| Formula | Symmetry | System | Method | Remark | Highest zone-center phonon [cm-1] | expt. |
|---|---|---|---|---|---|---|
| ScTiTaO6 | P42nm | - | r2SCAN | has imaginary modes; without LO-TO splitting | 841 | - |
| hexagonal Ba3 Nb2 O9 Sr1 | P6_3/mmc | - | r2SCAN | has imaginary modes; without LO-TO splitting | 839 | - |
| trigonal Ba1 Hf1 O8 V2 | P-3m1 | - | HISS+SOC | without LO-TO splitting | 1035 | - |
| tetragonal Al1 Na1 O4 Si1 | I-4 | - | SevenNet-l3i5 (machine-learned potential) | without LO-TO splitting | 940 | - |
| orthorhombic Hf3 O8 Ti1 | Immm | - | PBEsol | without LO-TO splitting | 795 | - |
| wurtzite cadmium selenide | - | +1% biaxial strain in the (10-10) plane | PBEsol | without LO-TO splitting | 180 | - |
| thortveitite-type indium disilicate | - | -2% uniaxial strain along [001] | HSE06 | without LO-TO splitting | 1165 | unstrained In2Si2O7 (C2/m): highest zone-centre phonon 1175 cm⁻¹ (infrared spectroscopy) |
| orthorhombic Ga2 S1 Se2 | Imm2 | - | PBEsol | without LO-TO splitting | 374 | - |
| rhombohedral zinc hexafluorozirconate | R-3 | -1.6% uniaxial strain along [0001] | PBEsol | without LO-TO splitting | 655 | - |
| hexagonal Ag1 Au1 In2 O4 | P-6m2 | at 4 GPa | HSE06 | without LO-TO splitting | 694 | - |
| Pb4MgS5 | R-3m | at 1 GPa | PBEsol | without LO-TO splitting | 280 | - |
| tetragonal Ba1 Si3 Zn4 | P4/mmm | - | PET-OMat-S (machine-learned potential) | without LO-TO splitting | 334 | - |